Simulation summary

compound, space group, system, experiment, method, remark, result
MoFe4Ru, F-43m, -, -, r²SCAN + SOC, -, "orbital moments (spins along a, Mo) -0.046 μB; orbital moments (spins along a, Fe) 0.076 μB; orbital moments (spins along a, Ru) 0.071 μB"
CdZn3O4, Amm2, -, "CdZn3O4 (alloy, P63mc): band gap = 2.46 eV (film, near-band-edge luminescence)", M08-SO, -, computed smallest direct gap 4.484 eV
NaBi3V2O10, P1, -, -, r²SCAN, -, bulk over shear modulus 1.69; longitudinal sound speed 3.51 km/s; transverse sound speed 2.02 km/s; mean sound speed 2.25 km/s; Debye temperature 271 K; minimum lattice thermal conductivity 0.69 W/(m K)
magnesium aluminate spinel, "Fd-3m, No. 227", -1.5% uniaxial strain along [111], unstrained MgAl2O4 (Fd-3m): volume = 9.87 Å³/atom (diffraction), HSE06, -, volume 9 Å³ per atom
film of CoAl2O4 (111) [Fd-3m] on Ta3N5 (110) [Cmcm], -, -, -, r²SCAN+rVV10, -, work of separation 1.41 J/m²; shortest distance across 1.85 Å; interface dipole 0.928 eV
Hf2CoAs, P21/m, -, -, r²SCAN, -, magnetic moment 0.0 μB per atom
Cu3 Ga2 Ni3, "Pmmm, No. 47", +1.5% biaxial strain in the (010) plane, -, HSE06, -, density of states within about 0.2 eV of the Fermi level 0.196 states/eV per atom
C4 Ti5 V1, "C2/m, No. 12", Be_i, -, r²SCAN, -, binding energy of one added Be atom -1.44 eV; volume that one added Be atom takes up 8.6 Å³; change of the cell's net moment with one Be atom added 0.00 μB
Cr1 F6 Ni1 Rb1, "P312, No. 149", -, -, r²SCAN+U, -, energy above hull 17 meV/atom; density 3.54 g/cm³
emplectite BiCuS2, -, "Cu_Bi, in the growth that favours it most", -, r²SCAN+rVV10 with HSE06 band edges, further charges may be stable, formation energy with Fermi level in mid gap 0.57 eV
ordered Al0.75Ga0.25P0.5As0.5, "Amm2, No. 38", -1.6% uniaxial strain along [100], -, HISS, -, computed band gap 2.1 eV
NiPt(BO3)2, R-3, at 300 K, -, r²SCAN+U, -, frequency below which heat is carried (50%) 94 cm-1; frequency below which heat is carried (90%) 171 cm-1
Ru1 Si1 Y2, "Amm2, No. 38", -, -, MACE-MPA-0 (machine-learned potential), without LO-TO splitting, highest zone-center phonon 291 cm⁻¹
uranium nitride, "R-3m, No. 166", -, "UN (Fm-3m): shear modulus = 97 GPa, Young's modulus = 261.84 GPa (293 K), bulk modulus = 206 GPa; UN (cubic, Fm-3m): Poisson's ratio = 0.24, density = 14.32 g/cm³", r²SCAN, -, shear modulus 91.7 GPa; Young's modulus 237 GPa; Poisson ratio 0.29; density 14.1 g/cm³; hydrostatic bulk modulus 188 GPa; universal anisotropy index 0.36
Ag1 C1 Y3, "Pnma, No. 62", -, -, r²SCAN, -, mean Bader charge (Y) 1.49 e; mean Bader charge (Ag) -2.04 e; mean Bader charge (C) -2.42 e
Li2Ca3N6, Pmma, "(140) surface, ending in 0.5 Ca (out of CaN) over 0.5 N (out of 2 N), half a plane of N, 0.5 N (out of CaN), half a plane of Li, Ca, half a plane of Li, CaN0.5 (out of CaN), 2 N, 1.5 N (out of 2 N), Ca0.5N (out of CaN) and Li", -, r²SCAN, -, work function 2.5 eV